Computed values

## Br2NbSSe in P-1
r2SCAN+rVV10 shifted to the HSE06 gap results
calculated onset above band gap: 0.20 eV
onset of direct absorption at 10 per μm: 3.41 eV
direct absorption at 589 nm: 0.00 per μm
efficiency of an ideal solar cell 0.5 μm thick by direct absorption: 12.2 %

## orthorhombic In$_3$BP$_3$As in Amm2, No. 38
LDA results
remark: doubtful: it includes the strain energy of another functional's geometry
formation energy: 0.1 eV/atom

## monoclinic HfO2 in P21/c, In on Hf's site next to interstitial Cu
PBE0 results
binding energy (positive if they attract) (In_Hf(-1) + Cu_i(+3) → In_Hf–Cu_i(+2)): 1.09 eV
binding energy (positive if they attract) (In_Hf(-1) + Cu_i(+2) → In_Hf–Cu_i(+1)): 0.83 eV
binding energy (positive if they attract) (In_Hf(-1) + Cu_i(+1) → In_Hf–Cu_i(0)): 0.45 eV

## monoclinic magnesium tetraphosphide in P2$_1$/c, No. 14, $\mathrm{S_{P}}$, 4e site at (0.25, 0.21, 0.75), most favorable growth conditions for the defect
r2SCAN with HSE06 band edges results
formation energy with Fermi level in mid gap: 1.30 eV

## tetragonal TiNbSb in I4/mmm, No. 139
r2SCAN results
nearest neighbours (Ti–Sb): 2.80 Å
nearest neighbours (Nb–Nb): 2.86 Å

## cubic MgCoIrGa in F$\bar{4}$3m, No. 216
r2SCAN + SOC results
magnetic anisotropy constant: 1.48 MJ/m³
magnetic anisotropy energy: 0.50 meV per magnetic atom

## monoclinic ZrSe$_2$I$_2$ in C2/m, No. 12
LDA results
remark: without LO-TO splitting
highest zone-center phonon: 313 cm-1

## hexagonal silver cobalt oxide in P6$_3$/mmc, No. 194
r2SCAN results
energy above hull: 0.0 meV/atom
cohesive energy: 4.32 eV/atom
density: 7.59 g/cm³

## V8Au in I4/mmm, +1% uniaxial strain along [001]
MACE-MPA-0 (machine-learned potential) results
energy relative to the unstrained cell: 0.707 meV/atom
uniaxial stress, positive in tension: 1.643 GPa

## Mg2InIrO6 in R3
r2SCAN and HSE06 results
elastic constant (C11): 281 GPa
elastic constant (C12): 129 GPa
elastic constant (C13): 116 GPa
elastic constant (C33): 250 GPa
elastic constant (C44): 77.8 GPa
elastic constant (C14): 3.9 GPa

## Cu3Au-type VPt$_3$, $\mathrm{Mn_{Pt}}$, 1 in every 24 substituted
r2SCAN results
remark: doubtful: the run may have ended in a false, metastable or unconverged electronic or spin state
density of states within about 0.4 eV of the Fermi level: 0.817 states/eV per atom
spin polarisation near the Fermi level: 60.98 %
net spin moment of the cell: 17.17 μB
largest spin moment on one atom: 4.076 μB

## trigonal cadmium hexacyanoruthenate(II) in P$\bar{3}$1m, No. 162, Mössbauer signal from 99Ru nuclei
r2SCAN results
isomer shift against Ru metal (Ru): 0.01 mm/s
quadrupole coupling (Ru): -0.19 mm/s
field gradient Vzz (Ru): -2.51 ×10²¹ V/m²
field gradient's asymmetry (Ru): 0.00

## largely disordered Ir$_3$Pb on an amorphous ZrO$_2$ substrate, interfacial oxygen 4.5 nm⁻²
r2SCAN with HSE06 band edges results
remark: a learned potential made the glass; doubtful
hole barrier: 2.671 eV

## chalcopyrite BeSnP$_2$
AMSET without the carriers' screening of phonons (r2SCAN's bands fitted to HSE06's, with spin-orbit coupling) results
share of polar phonons in the pure crystal's scattering of electrons at 900 K: 86 %
ratio of the best axis's peak power factor with electrons at 900 K by AMSET to the worst axis's at that doping: 1.1
peak power factor with electrons at 900 K by AMSET along the best axis: 69.2 μW/(cm K²)
conductivity with 10¹⁹ electrons per cm³ at 900 K by AMSET: 74 S/cm
mobility with 10¹⁹ electrons per cm³ at 900 K by AMSET: 46 cm²/(V s)

## orthorhombic Pr$_2$TiO$_5$ in Pnma, No. 62
r2SCAN results
mean Bader basin volume (Pr): 17.4 Å³
mean Bader basin volume (Ti): 7.8 Å³
mean Bader basin volume (O): 15.8 Å³

## SrBiF5 in Pbcm
r2SCAN results
formation energy: -3.3 eV/atom

## tetragonal ScMgIn$_2$ in P4/mmm, No. 123
r2SCAN results
unscreened plasma energy of free electrons: 4.99 eV
lowest plasmon: 12.48 eV
plasmonic quality −ε1/ε2 at 633 nm: 0.13
sunlight absorbed by an opaque piece: 40 %
daylight through a 10 nm film: 17 %
width of hyperbolic range: 0.00 eV

## tetragonal CoNi$_2$Ga$_4$ in I4/mmm, No. 139, (110) facet, slab: large
r2SCAN results
adsorption energy of H by r2SCAN: -0.38 eV
adsorption energy of S by r2SCAN: -1.54 eV
adsorption energy of H less that of S by r2SCAN: 1.16 eV

## tetragonal ScFeRu$_2$C in P4/mmm, No. 123
r2SCAN results
absorption of a small sphere in water (400 to 700 nm): 9.3 μm²/μm³
absorption of a small sphere in water (700 to 1350 nm): 4.1 μm²/μm³

## hexagonal Rb$_3$AuPo in P6$_3$/m, No. 176
r2SCAN+rVV10 results
field gradient Vzz (Rb): -2.72 ×10²¹ V/m²
field gradient's asymmetry (Rb): 0.37
quadrupole coupling size (Rb): 8.77 MHz
highest NQR line (Rb): 4.48 MHz
field gradient Vzz (Po): -11.1 ×10²¹ V/m²
field gradient's asymmetry (Po): 0.00

## tetragonal rutile tin dioxide
PET-MAD-S 1.6 (machine-learned potential) results
volume: 12 Å³/atom
experiment: volume 11.91 Å³/atom (diffraction)

## trigonal SnPb$_2$SSe$_2$ in P$\bar{3}$m1, No. 164
MACE-MPA-0 (machine-learned potential) results
bulk modulus: 46 GPa

## GaAl4As5 in I-4m2
GFN1-xTB (tight binding) results
volume: 22 Å³/atom

## orthorhombic Ba$_2$Rh$_5$Ge$_4$ in Fmmm, No. 69
r2SCAN results
absorption of a small sphere in water (400 to 700 nm): 21 μm²/μm³
absorption of a small sphere in water (700 to 1350 nm): 5.7 μm²/μm³

## AlS9SbY4 in Aea2
r2SCAN results
band centre from the valence band top (filled shells, S 3p): -2.01 eV

## monoclinic KLiZnO$_2$ in C2/m, No. 12
HSE06 results
volume: 13 Å³/atom

## hexagonal SrIn in P6$_3$/mmc, No. 194
MS1 results
energy relative to the R-3m structure: 19.76 meV/atom

## monoclinic KHg$_2$Np$_3$Cl$_{12}$ in C2/m, No. 12
r2SCAN+U results
nearest neighbours (Np–Cl): 2.53 Å
nearest neighbours (K–Cl): 3.04 Å
nearest neighbours (Hg–Hg): 3.32 Å

## monoclinic Ga$_2$Sn$_3$Br$_8$ in C2/m, No. 12, Mössbauer signal from 119Sn nuclei
r2SCAN+rVV10 results
mean isomer shift against CaSnO3 or SnO2: 4.04 mm/s

## TaPt$_3$/c-BN (110) Schottky junction
r2SCAN with HSE06 band edges results
remark: this method failed its lab check
electron barrier: 2.88 eV
hole barrier: 2.90 eV

## monoclinic La$_2$NiAu in P2$_1$/m, No. 11
r2SCAN results
nearest neighbours (La–Ni): 2.92 Å
nearest neighbours (Ni–Au): 2.97 Å

## monoclinic TaOIBrCl in C2/m, No. 12
r2SCAN+rVV10 results
hole mass (along b): 0.81 m_e
hole mass (at 17° from the normal to the bc plane): 3.3 m_e
hole mass (at 17° from c): 12 m_e